Task: estimate the DFT-HSE06 result for As1 Cl1 Ge2 La4 in No. 139.
Answer: calculated band gap E_g 0.0 eV

Task: estimate the DFT-HSE06 result for LuTaS4 in C2/c.
Answer: calculated band gap E_g 1.1 eV

Task: estimate the WC result for In3 Te2 in No. 166 (at 2 GPa).
Answer: calculated band gap E_g 0.0 eV

Q: What does DFT-HSE06 give for I4 Mg1 Mn1 in No. 166?
A: The calculated band gap E_g is 3.3 eV.

Task: estimate the DFT-HSE06 result for B3 Cs1 Ge1 O7 in No. 33.
Answer: calculated band gap E_g 6.7 eV
Experimentally, it has a band gap of 5.76 eV.

Q: What does DFT-HSE06 give for Ge1 Nb1 Ta1 in No. 129?
A: The calculated band gap E_g is 0.0 eV.

Task: estimate the DFT-r2SCAN result for As1 Ba1 H2 Sc1 in No. 63.
Answer: calculated band gap E_g 0.1 eV

Q: What does DFT-HSE06 give for Br6 Hg1 Pt1 Rb2 in No. 225?
A: The calculated band gap E_g is 0.0 eV.

Task: estimate the DFT-HSE06 result for SiTeS in P-1.
Answer: calculated band gap E_g 2.2 eV

Q: What does HSE06+D3 give for NdFeO3 in Pnma (remark: 4f levels left out)?
A: The calculated band gap E_g is 3.6 eV.
Measurements on NdFeO3 (Pnma) find an optical gap of 2.06 eV (orthorhombic).

Q: What does DFT-HSE06 give for Mg1 P1 Rb1 in No. 129?
A: The calculated band gap E_g is 2.3 eV.

Task: estimate the DFT-r2SCAN result for Hf3 Rh1 Si3 in No. 63.
Answer: calculated band gap E_g 0.0 eV

Task: estimate the DFT-HSE06 result for Al2 As2 Ga1 Li1 Se2 in No. 115.
Answer: calculated band gap E_g 2.4 eV

Task: estimate the TM result for Au4 Mg2 Ni1 in No. 139.
Answer: calculated band gap E_g 0.0 eV

Task: estimate the HSE06 with spin-orbit coupling result for tin selenohypodiphosphate in No. 14 (on the r2SCAN+rVV10 structure).
Answer: calculated band gap E_g 1.7 eV
As measured, it has a band gap of 1.73 eV (single crystal).

Q: What does evGW0@r²SCAN give for C7H4BrNS in No. 4 (at 3 GPa)?
A: The calculated band gap E_g is 4.2 eV.

Task: estimate the DFT-r2SCAN result for C15 YRh2.
Answer: calculated band gap E_g 0.0 eV

Task: estimate the DFT-HSE06 result for Br8 Cd3 Zn1 in No. 166.
Answer: calculated band gap E_g 4.1 eV

Q: What does DFT-r2SCAN give for Ru4GaAl4Ge in Amm2?
A: The calculated band gap E_g is 0.0 eV.

Q: What does DFT-HSE06 give for Cl9 Cs1 Rb2 Sb2 in No. 164?
A: The calculated band gap E_g is 2.8 eV.

Task: estimate the DFT-HSE06 result for Ce1 La3 Na4 Se8 in No. 166.
Answer: calculated band gap E_g 2.8 eV

Task: estimate the DFT-r2SCAN result for Mo2 Nb2 V3 in No. 166.
Answer: calculated band gap E_g 0.0 eV

Q: What does DFT-HSE06 give for La2 Mg1 in No. 139 (at 1.5 GPa)?
A: The calculated band gap E_g is 0.0 eV.

Task: estimate the HISS result for γ'-molybdenum monocarbide in No. 194 (at 4 GPa).
Answer: calculated band gap E_g 0.0 eV
Measurements on MoC (phase not stated) at ambient pressure find a band gap of 0 eV (a metal, no gap).

Task: estimate the DFT-HSE06 result for iodine trifluoride in No. 62.
Answer: calculated band gap E_g 3.6 eV

Q: What does PBE0 give for O6 Pd2 Ti1 in No. 162 (on the lattice of ZrPd2O6)?
A: The calculated band gap E_g is 2.8 eV.

Task: estimate the rVV10 result for BZO in No. 140 (+3% biaxial strain in the (001) plane).
Answer: calculated band gap E_g 2.9 eV
As measured, unstrained BaZrO3 (perovskite, Pm-3m) has a band gap of 5.0 eV (powder, optical spectroscopy).

Task: estimate the r²SCAN+SOC result for N2 Sn1 Ti3 in No. 194.
Answer: calculated band gap E_g 0.0 eV

Task: estimate the DFT-r2SCAN result for Al1 Ti2 Zr1 in No. 123.
Answer: calculated band gap E_g 0.0 eV

Task: estimate the DFT-HSE06 result for I1 O4 Sr1 Tc1 in No. 12.
Answer: calculated band gap E_g 2.1 eV

Q: What does r²SCAN+D4 give for C8H6N2O2Se4 in No. 2 (on the lattice of C8H6N2O2S4)?
A: The calculated band gap E_g is 0.7 eV.

Task: estimate the DFT-HSE06 result for Ba1 Cu1 Ge2 Sn1 in No. 107.
Answer: calculated band gap E_g 0.0 eV